Q: What does GLLB-SC give for tetragonal PbTiO3 in P4mm (ε_biax = -1% in the (110) plane)?
A: The calculated band gap is 3.2 eV.

Task: estimate the HISS+SOC result for Cu9In2Ge in P4/mmm.
Answer: calculated band gap 0.0 eV

Task: estimate the r2SCAN result for GdTaSbO in P4/nmm.
Answer: calculated band gap 0.0 eV

As measured, unstrained Ag2Mo2O7 (P-1) has a band gap of 2.63 eV (diffuse reflectance).
Task: estimate the HSE06 result for Ag2Mo2O7 in P-1 (under biaxial strain of +2% in the (100) plane, other dimensions fixed).
Answer: calculated band gap 3.6 eV